| Crystal | Symmetry | Functional | Result | experiment |
|---|---|---|---|---|
| CaFeInO4 | Cmcm | r2SCAN+U | Ca-site V_zz 0.94 ×10²¹ V/m²; EFG asymmetry (Ca) 0.26; unsigned quadrupole coupling constant (QCC) of Ca 0.931 MHz; highest-frequency Ca NQR line 0.198 MHz; Fe-site V_zz 4.75 ×10²¹ V/m²; EFG asymmetry (Fe) 0.48 | - |
| C2H2CdIN3S | Pbcn | r2SCAN+rVV10 | Cd-site V_zz -8.32 ×10²¹ V/m²; EFG asymmetry (Cd) 0.57; S-site V_zz 21.4 ×10²¹ V/m²; EFG asymmetry (S) 0.59; unsigned quadrupole coupling constant (QCC) of S 35.8 MHz; highest-frequency S NQR line 18.9 MHz | - |
| Na3LiPb2O6 | C2/m | r2SCAN meta-GGA | Li-site V_zz 0.019 ×10²¹ V/m²; EFG asymmetry (Li) 0.59; unsigned quadrupole coupling constant (QCC) of Li 0.018 MHz; highest-frequency Li NQR line 0.010 MHz; Pb-site V_zz 7.20 ×10²¹ V/m²; EFG asymmetry (Pb) 0.19 | - |
| Sc11Al2Ge8 | I4/mmm | r2SCAN meta-GGA | Al-site V_zz -1.50 ×10²¹ V/m²; EFG asymmetry (Al) 0.82; unsigned quadrupole coupling constant (QCC) of Al 5.32 MHz; highest-frequency Al NQR line 1.45 MHz | - |
| Ti12NiGa3 | Pmmm | r2SCAN meta-GGA | Ni-site V_zz -0.50 ×10²¹ V/m²; EFG asymmetry (Ni) 0.42; unsigned quadrupole coupling constant (QCC) of Ni 1.96 MHz; highest-frequency Ni NQR line 1.01 MHz | - |
| Ni13Rh2 | P-1 | r2SCAN meta-GGA | Rh-site V_zz 0.90 ×10²¹ V/m²; EFG asymmetry (Rh) 0.79 | - |
| Rb2Y2ZrSe6 | C2/m | r2SCAN+rVV10 | Rb-site V_zz -4.93 ×10²¹ V/m²; EFG asymmetry (Rb) 0.15; unsigned quadrupole coupling constant (QCC) of Rb 15.9 MHz; highest-frequency Rb NQR line 7.98 MHz; Y-site V_zz 0.83 ×10²¹ V/m²; EFG asymmetry (Y) 0.25 | - |
| Ti8C3ON4 | R-3m | r2SCAN meta-GGA | C-site V_zz -0.17 ×10²¹ V/m²; EFG asymmetry (C) 0.52; O-site V_zz 0.46 ×10²¹ V/m²; EFG asymmetry (O) 0.00; unsigned quadrupole coupling constant (QCC) of O 0.285 MHz; highest-frequency O NQR line 0.086 MHz | - |
| Tm2O2(CN2) | P-3m1 | r2SCAN meta-GGA | N-site V_zz 1.56 ×10²¹ V/m²; EFG asymmetry (N) 0.00; unsigned quadrupole coupling constant (QCC) of N 0.772 MHz; highest-frequency N NQR line 0.579 MHz | - |
| silver chromium thiophosphate (AgCrP2S6) | P2/c | r2SCAN+rVV10 | P-site V_zz 3.05 ×10²¹ V/m²; EFG asymmetry (P) 0.75 | - |
| ZnInTiF6 | C2/c | r2SCAN+U | Zn-site V_zz 1.69 ×10²¹ V/m²; EFG asymmetry (Zn) 0.01; unsigned quadrupole coupling constant (QCC) of Zn 4.97 MHz; highest-frequency Zn NQR line 1.49 MHz; In-site V_zz -1.90 ×10²¹ V/m²; EFG asymmetry (In) 0.36 | - |
| SrBiO3 | R-3 | r2SCAN meta-GGA | Sr-site V_zz 2.65 ×10²¹ V/m²; EFG asymmetry (Sr) 0.00; unsigned quadrupole coupling constant (QCC) of Sr 19.6 MHz; highest-frequency Sr NQR line 3.26 MHz; EFG asymmetry (Bi) 0.00 | - |
| strontium zirconate (SrZrO3) | P4/mbm | r2SCAN meta-GGA | Sr-site V_zz 8.89 ×10²¹ V/m²; EFG asymmetry (Sr) 0.51; unsigned quadrupole coupling constant (QCC) of Sr 65.5 MHz; highest-frequency Sr NQR line 10.7 MHz; Zr-site V_zz 0.39 ×10²¹ V/m²; EFG asymmetry (Zr) 0.00 | SrZrO3 (Pnma): field gradient asymmetry 0.62 (for Sr, by nuclear magnetic resonance), quadrupole coupling 31.2 MHz (for Sr, for ⁸⁷Sr, by nuclear magnetic resonance) |
| L12 PuPt3 | - | r2SCAN meta-GGA | Pu-site V_zz 0.00 ×10²¹ V/m² | - |
| calcium tungstate (CaWO4) | I41/a | r2SCAN meta-GGA | O-site V_zz 2.41 ×10²¹ V/m²; EFG asymmetry (O) 0.46; unsigned quadrupole coupling constant (QCC) of O 1.49 MHz; highest-frequency O NQR line 0.432 MHz | - |
| Ca2RhSi3 | Fmmm | r2SCAN meta-GGA | Rh-site V_zz 11.9 ×10²¹ V/m²; EFG asymmetry (Rh) 0.01 | - |
| SrFeSn(PO4)3 | R-3 | r2SCAN+U | Fe-site V_zz -0.58 ×10²¹ V/m²; EFG asymmetry (Fe) 0.00; Sn-site V_zz -0.68 ×10²¹ V/m²; EFG asymmetry (Sn) 0.00; P-site V_zz -2.07 ×10²¹ V/m²; EFG asymmetry (P) 0.93 | - |
| HfZrNbPd | P4mm | r2SCAN meta-GGA | Hf-site V_zz 8.37 ×10²¹ V/m²; EFG asymmetry (Hf) 0.00; unsigned quadrupole coupling constant (QCC) of Hf 682 MHz; highest-frequency Hf NQR line 146 MHz; Zr-site V_zz 2.29 ×10²¹ V/m²; EFG asymmetry (Zr) 0.00 | - |
| RbBiMnCl6 | P-31c | r2SCAN+U+rVV10 | Cl-site V_zz -7.46 ×10²¹ V/m²; EFG asymmetry (Cl) 0.92; unsigned quadrupole coupling constant (QCC) of Cl 14.7 MHz; highest-frequency Cl NQR line 8.34 MHz | - |
| SrBiMn2O6 | I4mm | r2SCAN+U | Sr-site V_zz 1.99 ×10²¹ V/m²; EFG asymmetry (Sr) 0.00; unsigned quadrupole coupling constant (QCC) of Sr 14.7 MHz; highest-frequency Sr NQR line 2.45 MHz; Bi-site V_zz -28.0 ×10²¹ V/m²; EFG asymmetry (Bi) 0.00 | - |
| Y4GeP3 | Pm-3m | r2SCAN meta-GGA | Ge-site V_zz 0.00 ×10²¹ V/m²; P-site V_zz -0.69 ×10²¹ V/m²; EFG asymmetry (P) 0.00 | - |
| MgRh3Al2 | P-3m1 | r2SCAN meta-GGA | Mg-site V_zz 0.08 ×10²¹ V/m²; EFG asymmetry (Mg) 0.00; unsigned quadrupole coupling constant (QCC) of Mg 0.406 MHz; highest-frequency Mg NQR line 0.122 MHz | - |
| RbTl2NbO4 | Pmn21 | r2SCAN+rVV10 | Rb-site V_zz 6.66 ×10²¹ V/m²; EFG asymmetry (Rb) 0.41; unsigned quadrupole coupling constant (QCC) of Rb 21.5 MHz; highest-frequency Rb NQR line 11.1 MHz; Tl-site V_zz -18.2 ×10²¹ V/m²; EFG asymmetry (Tl) 0.63 | - |
| Li2ScHfPd2In2 | P-4m2 | r2SCAN meta-GGA | Pd-site V_zz -1.11 ×10²¹ V/m²; EFG asymmetry (Pd) 0.71; unsigned quadrupole coupling constant (QCC) of Pd 17.7 MHz; highest-frequency Pd NQR line 4.92 MHz | - |